Simulation summary

DSH gives Ag2Al2STe3 (space group C2) a computed band-gap energy of 2.3 eV. HSE predicts that NaCu2RuCl8 (space group P-1) has a computed band-gap energy of 0.7 eV. HSE predicts that K3CuCd2F9 (space group C2/m) has a computed band-gap energy of 4.1 eV. r²SCANh gives CaBi2O4 (space group C2/c) a computed band-gap energy of 3.7 eV. HSE predicts that Ge5S2Se8 (space group C2/m) (on the lattice of Sn5S2Se8) has a computed band-gap energy of 0.6 eV. r²SCAN predicts that TaRu5 (space group Cmmm) has a computed band-gap energy of 0.0 eV. HSE gives MoIrGe (space group Imma) a computed band-gap energy of 0.0 eV. HSE predicts that GaV2O5 (space group P-1) has a computed band-gap energy of 1.1 eV. GW (G₀W₀@PBE) gives Ca4AsP11 (space group P1) (-2% biaxial strain in the (100) plane) a computed band-gap energy of 1.8 eV. HSE predicts that Mg3YTe4 (space group Cmmm) (+3% biaxial strain in the (001) plane) has a computed band-gap energy of 0.0 eV. HSE predicts that SrLa2ThN4 (space group Fmm2) has a computed band-gap energy of 1.6 eV. r²SCAN predicts that Ni6RhPt (space group P4/mmm) has a computed band-gap energy of 0.0 eV. HSE predicts that CuBe4Zn3P5 (space group Imm2) has a computed band-gap energy of 1.0 eV. an optimally tuned hybrid with spin-orbit coupling gives alpha-Cs3Sb2Cl9 (space group P321) (on the r2SCAN+rVV10 structure) a computed band-gap energy of 3.6 eV. Measurements on Cs3Sb2Cl9 (P321) find an optical gap of 2.86 eV (single crystal, 295 K, UV-vis absorption edge). HSE predicts that K2BaMo2O8 (space group R-3m) has a computed band-gap energy of 6.0 eV. r²SCAN predicts that FeCo2Pt9 (space group P4/mmm) has a computed band-gap energy of 0.0 eV.